## trigonal BaGaSnH in P3m1, No. 156
HSE06@PBE results
calculated bandgap energy: 0.9 eV

## tetragonal ZrO2, +3% uniaxial strain along [110], other dimensions held
HSE06@PBE results
calculated bandgap energy: 5.8 eV
observed: unstrained ZrO2 (tetragonal, P42/nmc): band gap 5.8 eV

## BaLaON in P21/c
DFT (PBE) results
calculated bandgap energy: 0.4 eV

## monoclinic NaLiB2O4 in P21/c, No. 14
r2SCAN meta-GGA results
calculated bandgap energy: 5.9 eV

## cubic perovskite BaVO3
HSE06 hybrid DFT results
calculated bandgap energy: 0.2 eV

## rhombohedral BeHgS2 in R3m, No. 160
DFT (PBEsol) results
calculated bandgap energy: 0.8 eV

## WSTe, sheet, two layers, parallel, S over Te
HSE06 hybrid DFT results
calculated bandgap energy: 0.6 eV

## trigonal Sc2AlN3 in P-3m1, No. 164, +2% biaxial strain in the (10-10) plane
DFT (PBEsol) results
calculated bandgap energy: 0.3 eV

## rocksalt LiCl, -2% biaxial strain in the (001) plane
GW (G0W0@LDA) results
calculated bandgap energy: 9.3 eV
observed: unstrained LiCl (Fm-3m): optical gap 8.6 eV (lowest absorption peak)

## β-GeS2 in P21/c
HSE06 hybrid DFT results
calculated bandgap energy: 3.5 eV
observed: GeS2 (phase not stated): band gap 3.4 eV

## tetragonal AgBiF4 in P4/mmm, No. 123
r2SCAN meta-GGA results
calculated bandgap energy: 2.4 eV

## KPt2Zn3 in P6/mmm
r2SCAN meta-GGA results
calculated bandgap energy: 0.0 eV

## monoclinic Rb2SiS3 in C2/m, No. 12
an optimally tuned hybrid with spin-orbit coupling results
calculated bandgap energy: 5.2 eV

## Cd2P2Se6 in P-31m
HSE06 hybrid DFT results
calculated bandgap energy: 1.9 eV
observed: Cd2P2Se6 (rhombohedral, R-3): band gap 2.28 eV

## monoclinic Ge2S3 in C2/c, No. 15
r2SCAN+rVV10 results
calculated bandgap energy: 0.8 eV

## MnVN2 in C2/m
r2SCAN meta-GGA results
calculated bandgap energy: 0.0 eV

## CsYZn3Te5 in R3m
HSE06 hybrid DFT results
calculated bandgap energy: 1.8 eV

## hexagonal LiYb2MgSn2 in P-6m2, No. 187
r2SCAN meta-GGA results
calculated bandgap energy: 0.0 eV

## perovskite Na2TiTeO6
r2SCANh results
calculated bandgap energy: 3.5 eV

## monoclinic InGaAlN3 in Cm, No. 8, -1.5% biaxial strain in the (001) plane
HSE06@PBE results
calculated bandgap energy: 2.4 eV

## monoclinic TlSbS2 in P21/c, No. 14
r2SCAN+rVV10 results
calculated bandgap energy: 1.1 eV
observed: TlSbS2 (P-1): band gap 1.42 eV (thermal gap, conductivity vs temperature)

## MoO2, sheet, +1% biaxial strain in its plane
DFT (PBE) results
calculated bandgap energy: 0.7 eV

## A-La2O3, -2% uniaxial strain along [0001]
GW (G0W0@PBEsol) results
calculated bandgap energy: 5.3 eV
observed: unstrained La2O3 (P-3m1): band gap 5.4 eV

## beta-Rb2C2O4
an optimally tuned hybrid with spin-orbit coupling results
calculated bandgap energy: 7.3 eV

## tetragonal Nb2O5 in I-4, No. 82
HSE06 hybrid DFT results
calculated bandgap energy: 3.7 eV
observed: Nb2O5 (orthorhombic, Pbam): band gap 3.5 eV

## orthorhombic OsC2 in Immm, No. 71, on the lattice of OsB2
r2SCAN meta-GGA results
calculated bandgap energy: 0.0 eV

## Ra2LaBiO6 in I4/m
HSE06 hybrid DFT results
calculated bandgap energy: 3.7 eV

## rhombohedral Zr3Te3SeS in R-3m, No. 166
r2SCAN+rVV10 results
calculated bandgap energy: 0.0 eV

## antifluorite Na2Se in Fm-3m, +1% biaxial strain in the (111) plane
r2SCAN meta-GGA results
calculated bandgap energy: 2.6 eV

## orthorhombic Ti2O3(SO4) in Pna21, No. 33
DD-r2SCANH results
calculated bandgap energy: 6.9 eV

## antifluorite Li2Te in Fm-3m
DFT (PBE) results
calculated bandgap energy: 2.5 eV

## KLiHfSe3 in Cmcm
HSE06 hybrid DFT results
calculated bandgap energy: 1.9 eV